{"compound": "AlB2-type YbB2", "method": "r²SCAN", "5d-projected local density of states at the Fermi level per eV per ytterbium atom": 0.32, "4f-projected local density of states at the Fermi level per eV per ytterbium atom": 3.95, "2p-projected local density of states at the Fermi level per eV per boron atom": 0.20}
{"compound": "Zr2Ni", "space_group": "Pnma, orthorhombic", "method": "r²SCAN", "bare plasma frequency ωpl [eV]": 2.41, "square root of the mean-square Fermi velocity [×10⁵ m/s]": 2.43, "ρ0 × λ [×10⁻¹⁶ Ω m²]": 22.8, "lowest free-carrier plasma energy [eV]": 2.25, "largest principal value of ωp [eV]": 2.64, "electrical resistivity times electron mean free path (ρ·λ) for transport along the best axis [×10⁻¹⁶ Ω m²]": 17.9}
{"compound": "Ba2SrP2O6", "space_group": "C2/m, monoclinic", "method": "PBEsol", "calculated band gap [eV]": 0.0}
{"compound": "ZnIn2TeS3", "space_group": "P1, triclinic", "method": "HSE06", "calculated smallest valence-to-conduction band separation at the same k-point [eV]": 2.02, "bandgap calculated with spin–orbit coupling (SOC) [eV]": 1.97, "calculated direct band gap with SOC [eV]": 1.97}
{"compound": "VMnFeSi", "space_group": "F-43m", "method": "r²SCAN", "electronic DOS at the Fermi energy [per eV per atom]": 0.065}
{"compound": "Y3Se4", "space_group": "R-3m", "method": "rVV10", "wavenumber of the lowest-lying optical phonon at the Brillouin zone centre (negative if imaginary) [cm^-1]": 43.53}
{"compound": "Pd(NO3)2", "space_group": "P21/c, monoclinic", "system": "O 1s XPS peak", "method": "HSE06", "binding energy with respect to the top of the valence band [eV]": 530.15}
{"compound": "C5H7Cl4N2Sb", "space_group": "P21/c", "method": "r2SCAN+rVV10", "N 2p orbital occupancy per atom": 3.8, "N 2p-band center vs. VBM (occupied states) [eV]": -5.99, "H 1s orbital occupancy per atom": 0.6, "H 1s-band center vs. VBM (occupied states) [eV]": -6.59, "Cl 3p orbital occupancy per atom": 5.5, "Cl 3p-band center vs. VBM (occupied states) [eV]": -2.01}
{"compound": "zinc-blende InP", "space_group": "F-43m", "system": "Mg on In's site next to a vacancy of In", "method": "HSE06", "remark": "Mg_In–v_In(0) can rearrange into a lower defect; the host may rearrange around Mg_In–v_In(0); Mg_In–v_In can rearrange into a lower defect; v_In(0) can rearrange into a lower defect; the host may rearrange around v_In(0); v_In can rearrange into a lower defect", "complex binding energy for EF at the VBM (energy cost of separating the pair) [eV]": 1.87, "complex binding energy for neutral pair from neutral constituents (energy cost of separating the pair) [eV]": 1.87}
{"compound": "NiPtAu", "space_group": "I4mm, tetragonal", "method": "r²SCAN", "interband ε2 at 0.5 eV": 155, "interband ε2 at 0.75 eV": 89, "interband ε2 at 1 eV": 61, "interband ε2 at 1.25 eV": 45, "interband ε2 at 1.5 eV": 32, "interband ε2 at 2 eV": 21}
{"compound": "KSr3IrO6", "space_group": "R-3c", "method": "r²SCAN", "E_f [eV per atom]": -2.2}
{"compound": "Hf3FeRh2", "space_group": "P4/mmm, tetragonal", "method": "HSE06", "remark": "doubtful: the cell isn't fully relaxed", "average volume per atom [Å^3/atom]": 17}
{"compound": "Y6Al2SiS14", "space_group": "P3, trigonal", "method": "r²SCAN", "powder SHG coefficient [pm/V]": 3.12, "largest nonlinear optical coefficient d with fundamental and second harmonic polarised in the same direction [pm/V]": 6.63, "Miller's delta [pm/V]": 0.021}
{"compound": "PdCrTe4", "space_group": "P2/m, monoclinic", "method": "r2SCAN+rVV10", "remark": "metallic, and in good metals electrons carry most of the heat", "ratio of bulk modulus to shear modulus": 2.79, "longitudinal wave speed cL [km/s]": 3.07, "transverse wave speed cT [km/s]": 1.51, "Debye velocity [km/s]": 1.70, "θD [K]": 172, "minimum lattice thermal conductivity κ_min [W/m-K]": 0.39}
{"compound": "Mg2Nb2O7", "space_group": "P-1, triclinic", "method": "r²SCAN", "nearest-neighbour bond length d(Nb–O) [angstrom]": 1.83, "nearest-neighbour bond length d(Mg–O) [angstrom]": 1.97}
{"compound": "Cu3InTiSe4", "space_group": "P21/m, monoclinic", "method": "HSE06", "calculated smallest valence-to-conduction band separation at the same k-point [eV]": 2.18, "bandgap calculated with spin–orbit coupling (SOC) [eV]": 1.83}
{"compound": "AgTeO3", "space_group": "P21/c, monoclinic", "method": "r2SCAN + SOC", "hole-band spin splitting [meV]": 0.00, "spin-splitting coefficient αVB [eV Å]": 0.00, "conduction-band spin splitting [meV]": 0.00, "CB spin-splitting coefficient α [eV Å]": 0.00}
{"compound": "Sr2CaPd4Sb3", "space_group": "C222, orthorhombic", "method": "PBEsol", "average DOS within approximately ±0.4 eV of the Fermi level [states/eV per atom]": 0.455}
{"compound": "C21H14F2OS", "space_group": "P21, monoclinic", "method": "r2SCAN+rVV10", "C 2p orbital occupancy per atom": 2.8, "C 2p-band center vs. VBM (occupied states) [eV]": -5.29, "H 1s orbital occupancy per atom": 0.7, "H 1s-band center vs. VBM (occupied states) [eV]": -6.27, "O 2p orbital occupancy per atom": 4.1, "O 2p-band center vs. VBM (occupied states) [eV]": -5.77}
{"compound": "CeSF", "space_group": "P4/nmm, tetragonal", "method": "SevenNet-l3i5 (machine-learned potential)", "E_f [eV per atom]": -2.9}
{"compound": "Ni12AlAs3", "space_group": "P4/mmm, tetragonal", "method": "r²SCAN", "nearest-neighbour bond length d(Ni–As) [angstrom]": 2.46, "nearest-neighbour Ni–Ni distance [angstrom]": 2.49, "nearest-neighbour bond length d(Ni–Al) [angstrom]": 2.50}
{"compound": "delta-WC", "system": "(21-30) surface", "observed": "WC (P-6m2): mean surface energy 2.8 J/m²", "method": "r²SCAN", "surface formation energy [J m-2]": 4.1}
{"compound": "CeAsP4", "space_group": "P21/m, monoclinic", "method": "r²SCAN", "energy above hull (E_hull) [meV/atom]": 6, "cohesive energy Ec [eV per atom]": 4.03, "crystallographic density Dx [g cm⁻³]": 4.17}
{"compound": "AgNiPd2O6", "space_group": "C2/m, monoclinic", "method": "r²SCAN", "crystallographic density Dx [g cm⁻³]": 6.01, "energy relative to competing phases [meV/atom]": 42, "cohesive energy Ec [eV per atom]": 3.85}
{"compound": "roquesite (CuInS2)", "system": "ε_biax = +3% in the (001) plane", "observed": "unstrained CuInS2 (I-42d): highest zone-centre phonon 328 cm⁻¹ (infrared spectroscopy)", "method": "PET-MAD-S 1.6 (machine-learned potential)", "remark": "without LO-TO splitting", "maximum zone-center phonon frequency (no LO-TO splitting) [cm^-1]": 304}
{"compound": "TbSeI", "space_group": "Pmmn, orthorhombic", "method": "r2SCAN+rVV10", "remark": "4f levels left out", "energy above hull (E_hull) [meV/atom]": 0.0, "crystallographic density Dx [g cm⁻³]": 5.73, "ΔHf (incl. SOC) [eV per atom]": -1.935}
{"compound": "CuAgGe", "space_group": "Pnma, orthorhombic", "method": "r²SCAN", "E_f [eV per atom]": 0.2}
{"compound": "SrIn2SnO6", "system": "slab model of the (11-20) surface, roughly 11 angstroms thick, using the ordered phase's crystallographic axes, outermost oxygen atoms replaced by selenium", "method": "PBEsol", "electron affinity [eV]": 4.7}
{"compound": "Ba2ScBiO6", "space_group": "R-3", "method": "PBEsol", "calculated band gap [eV]": 1.9}
{"compound": "NbFePtPd", "space_group": "I-4m2, tetragonal", "system": "same cell size and shape as VFePtPd", "method": "r²SCAN", "wavenumber of the lowest-lying optical phonon at the Brillouin zone centre (negative if imaginary) [cm^-1]": 152.8}
{"compound": "amorphous Ge49Sn13Se38", "method": "r2SCAN with HSE06's shift", "remark": "a learned potential made the glass; this method failed a lab check: Tauc gap, between like materials", "calculated Tauc gap [eV]": 0.589}
{"compound": "SrGa2(P2O7)2", "space_group": "P-1, triclinic", "system": "temp. 300 K", "method": "r²SCAN", "median phonon mean free path for heat conduction [nm]": 11, "median group velocity of heat-carrying phonons [km/s]": 2.9, "median lifetime of heat-carrying phonons [ps]": 3.6}